According to PET-MAD-S 1.6 (machine-learned potential), AgMg5 [I4/mcm] has a formation energy of 0.00 eV per atom.

As measured, KN3 (I4/mcm) has a formation enthalpy of -0.33 kcal/mol, or -0.00358 eV/atom. At the r2SCAN meta-GGA level, tetragonal KN3 [I4/mcm] shows a formation energy of -0.19 eV per atom.

According to r2SCAN meta-GGA, the Zn-In-Al compound Zn₁₂InAl₆ [#166] has a formation energy of 0.11 eV per atom.

According to r2SCAN meta-GGA, Cd4OS3 [P-43m] has a formation energy of -0.85 eV per atom.

At the r2SCAN meta-GGA level, the radium yttrium platinum oxide Ra₂YPtO₆ [#225] shows a formation energy of -2.44 eV per atom.

At the r2SCAN meta-GGA level, Ag2ZnSiSSe3 [Cm] (Cm order with 50% unlike pairs) shows a formation energy of -0.49 eV per atom.

At the r2SCAN meta-GGA level, the Ni-Zn-Ga compound Ni₅Zn₂Ga [#139] shows a formation energy of -0.24 eV per atom.

At the rev-vdW-DF2 level, Bi₄Te₅S [#8] shows a formation energy of -0.23 eV per atom.

Experimentally, CoSb3 (Im-3) has a formation enthalpy of -15 kcal/mol, or -0.163 eV/atom (298 K). According to DFT (PBEsol), CoSb3 [Im-3] has a formation energy of -0.22 eV per atom.

Experimentally, LaAsO4 (P21/c) has a formation enthalpy of -1556.9 kJ/mol (298 K). According to r2SCAN meta-GGA, monazite-type lanthanum arsenate [#14] has a formation energy of -2.61 eV per atom.

At the r2SCAN meta-GGA level, the Hf-Zn compound Hf₅Zn₄ [#139] shows a formation energy of -0.23 eV per atom.

At the r2SCAN meta-GGA level, the lithium nickel neptunium sulfide LiNiNp₂S₅ [#36] shows a formation energy of -1.56 eV per atom.

According to r2SCAN meta-GGA, the lanthanum cobalt platinum carbide La₂CoPtC [#123] has a formation energy of -0.58 eV per atom.

According to r2SCAN meta-GGA, the hafnium molybdenum nitride HfMoN₂ [#62] has a formation energy of -1.26 eV per atom.

At the r²SCAN+rVV10 level, MnTeSe₄ [#10] shows a formation energy of -0.30 eV per atom.

According to DFT (PBEsol), Hg₄As₃P₅ [#1] has a formation energy of 0.04 eV per atom.

At the DFT (PBEsol) level, SbVO4 [Pbcn] shows a formation energy of -1.89 eV per atom.

At the MACE-MPA-0 (machine-learned potential) level, the tantalum sulfide Ta₂S₅ [#12] shows a formation energy of -0.68 eV per atom.

Experiment gives Pt3Fe (Pm-3m) a formation enthalpy of -82.78 kJ/mol (high-temperature direct synthesis calorimetry). At the HSE06 hybrid DFT level, isoferroplatinum (Pt₃Fe) (remark: not the ground state; doubtful: it includes the strain energy of another functional's geometry) shows a formation energy of -0.46 eV per atom.

According to HSE06 hybrid DFT, double perovskite TaInSr₂O₆ has a formation energy of -2.77 eV per atom.

According to SCAN+rVV10, SnB2O3Br2 [P31m] has a formation energy of -1.54 eV per atom.

At the HSE06 hybrid DFT level, the Au-Ag-Sn-In compound Au₂AgSn₃In₂ [#115] shows a formation energy of 0.05 eV per atom.

At the r2SCAN meta-GGA level, CsSc3O5 [Pmmm] shows a formation energy of -3.40 eV per atom.

At the PET-OMat-S (machine-learned potential) level, the Ti-Ir-Ni-Al compound Ti₂Ir₃Ni₂Al₃ [#99] shows a formation energy of -0.79 eV per atom.

At the HSE06, corrected for spin-orbit coupling level, iridium trisilicide [#186] shows a formation energy of 0.08 eV per atom.

At the r²SCAN+rVV10 level, ZrHfSeS₅ [#6] shows a formation energy of -1.39 eV per atom.

At the r²SCAN+rVV10 level, the potassium dysprosium magnesium chloride KDyMgCl₆ [#163] shows a formation energy of -2.47 eV per atom.

According to r2SCAN meta-GGA, CaPtAuAl2 [P4/nmm] has a formation energy of -0.90 eV per atom.

At the HSE06 hybrid DFT level, SrLa2Y2O7 [Cmc21] shows a formation energy of -3.44 eV per atom.

According to r2SCAN meta-GGA, the manganese tantalum sulfide MnTa₄S₈ [#194] has a formation energy of -1.27 eV per atom.

At the r2SCAN meta-GGA level, the Fe-Co-Pt compound Fe₂Co₃Pt₃ [#47] shows a formation energy of -0.22 eV per atom.

At the r2SCAN meta-GGA level, Ga₇N₃Sb₄ [#146] shows a formation energy of -0.06 eV per atom.